{"formula": "ordered Mg0.5Zn0.5Se", "sg": "Pmc2_1, no. 26", "xc": "GGA-PBEsol", "transverse sound velocity vt of the polycrystalline aggregate [km/s]": 2.127, "Debye temperature from elastic constants [K]": 245.8}
{"formula": "alpha-quartz SiO2", "sg": "P3221", "xc": "GGA-PBEsol", "transverse sound velocity vt of the polycrystalline aggregate [km/s]": 3.917, "Debye temperature from elastic constants [K]": 540.6, "experiment": "transverse speed of sound = 4.05 km/s (from the elastic constants, on a single crystal), Debye temperature = 572 K (alpha-quartz, single crystal, 298 K, from elastic constants)"}